Task: estimate the r2SCAN meta-GGA result for ZrAu in P4/nmm.
Answer: lattice parameter along the a axis 3.540 Å, lattice constant c 6.357 Å, volumetric mass density 12.01 g/cm^3, average nearest-neighbor distance 2.874 Å and mean bond length at the Zr site for 14-fold coordination 3.188 Å

Q: What does r2SCAN meta-GGA give for ScIrCoIn in I-4m2?
A: The lattice parameter along the a axis is 4.464 Å, the lattice constant c is 6.309 Å, the volumetric mass density is 10.85 g/cm^3, the average nearest-neighbor distance is 2.733 Å and the mean bond length at the In site for 8-fold coordination is 2.733 Å.

As measured, Na2ZnSn2S6 (Fdd2) has a = 12.951, b = 23.58, c = 7.285 Å (293 K, diffraction, on the paper's own axes).
Q: What does optB88-vdW give for Na2ZnSn2S6 in Fdd2?
A: The lattice parameter along the a axis is 13.101 Å, the cell length b is 23.681 Å and the lattice constant c is 7.269 Å.

Task: estimate the r2SCAN meta-GGA result for Ti3AlN2 MAX phase.
Answer: lattice parameter along the a axis 2.981 Å, lattice constant c 18.48 Å, volumetric mass density 4.637 g/cm^3 and average nearest-neighbor distance 2.202 Å

Task: estimate the HSE06 hybrid DFT result for MgSnPAs in Cc.
Answer: lattice parameter along the a axis 8.469 Å, cell length b 8.470 Å, lattice constant c 7.192 Å, volumetric mass density 3.948 g/cm^3, average nearest-neighbor distance 2.546 Å and lattice angle β of the conventional cell 125.7 deg

Q: What does HSE06 hybrid DFT give for ordered Ba0.5Ca0.5S in P63/mmc?
A: The lattice parameter along the a axis is 4.216 Å, the lattice constant c is 14.26 Å, the volumetric mass density is 3.653 g/cm^3, the average nearest-neighbor distance is 2.964 Å and the minimum atomic pair distance r_min is 2.906 Å.

Q: What does r2SCAN meta-GGA give for Ba2LuWO6 in I4/mmm?
A: The lattice parameter along the a axis is 5.896 Å, the lattice constant c is 8.342 Å, the volumetric mass density is 8.353 g/cm^3 and the average nearest-neighbor distance is 2.190 Å.

In the lab, AuI (P42/ncm) shows a = 4.355, c = 13.709 Å (295 K, synchrotron powder XRD).
Task: estimate the vdW-DF-cx result for AuI in P42/ncm.
Answer: lattice parameter along the a axis 4.194 Å and lattice constant c 14.103 Å